Task: estimate the r2SCAN result for monoclinic AgScSi2O6 [C2/c].
Answer: compression modulus 124 GPa

Task: estimate the r2SCAN+rVV10 result for the single-layer WSi2N4/Ag(100) interface.
Answer: work of adhesion W_adh for rigid separation 0.430 J/m2, interface distance d 3.10 Å, work function Φ of the contact 4.29 eV and vacuum level change (sheet-covered minus bare surface) -0.786 eV

Q: What does r2SCAN give for a random alloy of Gd0.375Sc0.625AlO3 [Pnma]?
A: The volume per atom is 10 Å3/atom.

Q: What does r2SCAN shifted to the HSE06 gap give for RbScTi2O6 [C2/c]?
A: The direct-transition absorption onset at α = 1 × 10⁴ cm⁻¹ is 4.93 eV, the calculated E_onset − Eg is 0.04 eV, the direct-transition absorption onset at α = 10 × 10⁴ cm⁻¹ is 5.22 eV, the α_dir(589 nm) is 0.00 per μm and the ideal solar cell efficiency for a 0.5 μm thick absorber with direct absorption only is 0.0 %.

Q: What does r2SCAN+rVV10 with HSE06 band edges give for a silver-on-cadmium antisite defect in monoclinic silver cadmium indium selenide (AgCdInSe3) [Cm] (in the growth environment that most promotes this defect)?
A: The E_form (EF at midgap) is 0.36 eV.

Task: estimate the r2SCAN result for TiAl3-type Pd3In [I4/mmm] (at 2.5 GPa).
Answer: density of electronic states g(E) within roughly 0.2 eV on either side of the Fermi level 0.362 states/eV per atom and avg. Fermi velocity vF 7.262 10⁵ m/s

Task: estimate the r2SCAN result for orthorhombic silver bismuth gallium sulfide (Ag2BiGaS4) [Pmn21].
Answer: shear modulus of elasticity 13.1 GPa, modulus of elasticity 35.8 GPa, negative ratio of transverse to axial strain 0.37, density 5.38 g/cc, inverse volume compressibility 40.7 GPa and universal elastic anisotropy (AU) 1.4

Q: What does HSE06 with spin–orbit coupling give for positive charge carriers (holes) in monoclinic potassium hydroxide [P21/c]?
A: The S at carrier concentration 1e+18 cm⁻³ and T = 300 K is 674 μV K⁻¹, the S at carrier concentration 1e+19 cm⁻³ and T = 300 K is 476 μV K⁻¹, the S at carrier concentration 1e+20 cm⁻³ and T = 300 K is 278 μV K⁻¹ and the S at carrier concentration 1e+21 cm⁻³ and T = 300 K is 91 μV K⁻¹.

Task: estimate the r2SCAN result for tetragonal Ti2Pt2Ag intermetallic [P4/mbm].
Answer: shortest Ti–Pt bond length 2.61 Å and first-neighbor distance r(Ag–Ag) 2.85 Å

Task: estimate the r2SCAN+rVV10 result for BaBiTe2F [P4/nmm].
Answer: formation energy -1.8 eV/atom

Q: What does an estimate of Ce³⁺'s light (PBEsol ΔSCF and a learned potential's force constants, scaled to measurement) give for orthorhombic lanthanum gadolinium oxide [Pnma] (site: Gd)?
A: The estimated Ce³⁺ 5d→4f emission energy is 2.46 eV.

Q: What does r2SCAN+rVV10 give for rhombohedral rubidium hexafluoroantimonate [R-3]?
A: The compression modulus is 23 GPa.

Task: estimate the r2SCAN+rVV10 result for trigonal ScAgPo2 [P-3m1] (at T = 300 K).
Answer: phonon frequency below which 50% of the heat is carried for a grain size of 100 nm 48 cm⁻¹ and phonon frequency below which 90% of the heat is carried for a grain size of 100 nm 169 cm⁻¹

Task: estimate the r2SCAN result for a (110) slab of orthorhombic Y3Pd5 intermetallic [Cmcm] (top layer Pd, then Pd and 2 Y).
Answer: scalar surface stress ½ Tr f (positive if tensile) 0.7 N/m

Q: What does r2SCAN give for Cs4Pa3Si4O17 [C2/m]?
A: The volume per atom is 18 Å3/atom.

Task: estimate the r2SCAN result for rhombohedral Sc3Ir4Ga intermetallic [R-3m].
Answer: volume per atom 16 Å3/atom

Q: What does r2SCAN give for Ti2V2Zn [I4/mmm]?
A: The elastic stiffness C11 is 163 GPa, the elastic stiffness C12 is 86.4 GPa, the elastic stiffness C13 is 84.9 GPa, the elastic stiffness C33 is 156 GPa, the elastic stiffness C44 is 56.1 GPa and the elastic stiffness C66 is 67.3 GPa.

Q: What does r2SCAN+rVV10 with HSE06 band edges give for MnSb(10-11) [P63/mmc] deposited on Nd2O2Te(101) [I4/mmm] (remark: this method failed a lab check: a barrier's change between two metals on one substrate; 4f levels left out)?
A: The n-type SBH is 0.54 eV and the p-type SBH is 1.64 eV.

Q: What does HSE06 with spin–orbit coupling give for positive charge carriers (holes) in triclinic Se2S [P1]?
A: The S at carrier concentration 1e+18 cm⁻³ and T = 300 K is 620 μV K⁻¹, the S at carrier concentration 1e+19 cm⁻³ and T = 300 K is 423 μV K⁻¹, the S at carrier concentration 1e+20 cm⁻³ and T = 300 K is 231 μV K⁻¹ and the S at carrier concentration 1e+21 cm⁻³ and T = 300 K is 88 μV K⁻¹.

Q: What does r2SCAN give for tetragonal strontium orthostannate [P42/ncm]?
A: The rms vibrational amplitude of strontium in the c direction at 298 K is 0.070 Å, the u_rms,⊥c(Sr, 298 K) is 0.091 Å, the rms vibrational amplitude of tin in the c direction at 298 K is 0.063 Å, the u_rms,⊥c(Sn, 298 K) is 0.055 Å, the rms vibrational amplitude of oxygen in the c direction at 298 K is 0.098 Å and the u_rms,⊥c(O, 298 K) is 0.103 Å.

Task: estimate the r2SCAN result for Na3AgCl4 [I4/mmm].
Answer: shear modulus of elasticity 15.3 GPa, modulus of elasticity 39.5 GPa, negative ratio of transverse to axial strain 0.29, density 3.03 g/cc, inverse volume compressibility 32.0 GPa and universal elastic anisotropy (AU) 0.41

Q: What does r2SCAN shifted to the HSE06 gap give for K2CuF8 [C2/m]?
A: The calculated E_onset − Eg is 0.09 eV, the direct-transition absorption onset at α = 10 × 10⁴ cm⁻¹ is 3.86 eV, the α_dir(589 nm) is 0.00 per μm and the ideal solar cell efficiency for a 0.5 μm thick absorber with direct absorption only is 6.6 %.

Q: What does r2SCAN+rVV10 give for tetragonal potassium europium copper chloride (K2EuCuCl6) [I4/mmm]?
A: The calculated VBM–CBM gap is 0.0 eV.

Q: What does r2SCAN+rVV10 give for orthorhombic lead chromate?
A: The density is 6.40 g/cc, the decomposition energy (negative if stable) is 19 meV/atom and the cohesive energy of the solid is 4.82 eV/atom.
Experimentally, PbCrO4 (Pnma) has a density of 6.21 g/cm³ (orthorhombic). Experimentally, PbCrO4 (P21/c) has a cohesive energy of 2519.2 kJ/mol (298.15 K, atomisation enthalpy at 298 K).